GeTe (cubic, Fm-3m, Z = 4, 663 K) | lab-measured | unit cell volume 213.8 Å³, or 26.73 Å³ per atom
MnH14C6N2Cl2O4 (P21, Z = 2, 293 K, diffraction) | lab-measured | unit cell volume 603.2 Å³, or 10.40 Å³ per atom
TbVO4 (I41/amd, Z = 4) | lab-measured | unit cell volume 326 Å³, or 13.58 Å³ per atom
PbVO3Cl (Pnma, 24 atoms per cell, single crystal, 298 K, single-crystal X-ray diffraction) | lab-measured | unit cell volume 382.3 Å³, or 15.93 Å³ per atom
Ti2O3 (corundum type, R-3c, hexagonal axes, Z = 6, 450 K) | lab-measured | unit cell volume 314.4 Å³, or 10.48 Å³ per atom
Al4C3 (D71, R-3m, hexagonal axes, Z = 3) | lab-measured | unit cell volume 239.5 Å³, or 11.41 Å³ per atom
Cr2WO6 (P42/mnm, 18 atoms per cell, 4 K, neutron powder diffraction) | lab-measured | unit cell volume 185.9 Å³, or 10.33 Å³ per atom
GeH8N2OF6 (Pnma, Z = 4, diffraction) | lab-measured | unit cell volume 609.8 Å³, or 8.47 Å³ per atom
Sr2C2N3 (P63/mmc, 28 atoms per cell, diffraction) | lab-measured | unit cell volume 618.8 Å³, or 22.10 Å³ per atom
BaPd2As2 (second tetragonal structure, I4/mmm, I4/mmm, 20 atoms per cell, single crystal) | lab-measured | unit cell volume 415.4 Å³, or 20.77 Å³ per atom
ErNiAl4Ge2 (R-3m, hexagonal axes, Z = 3, polycrystal, Guinier powder X-ray diffraction) | lab-measured | unit cell volume 441.2 Å³, or 18.38 Å³ per atom
PdAl (B2, Pm-3m, 2 atoms per cell, high-temperature phase, 560-700 C) | lab-measured | unit cell volume 28.46 Å³, or 14.23 Å³ per atom
CuC4N20H12Cl2 (P4nc, 78 atoms per cell, 294 K, diffraction) | lab-measured | unit cell volume 801 Å³, or 10.27 Å³ per atom
KAg5S3 (P-62c, 54 atoms per cell) | lab-measured | unit cell volume 1192 Å³, or 22.08 Å³ per atom
C8H16Br2CrO2 (P-1, Z = 1, 203 K, diffraction) | lab-measured | unit cell volume 278.1 Å³, or 9.59 Å³ per atom
Cr2NiO4 (Fd-3m, Z = 8, diffraction) | lab-measured | unit cell volume 571.6 Å³, or 10.21 Å³ per atom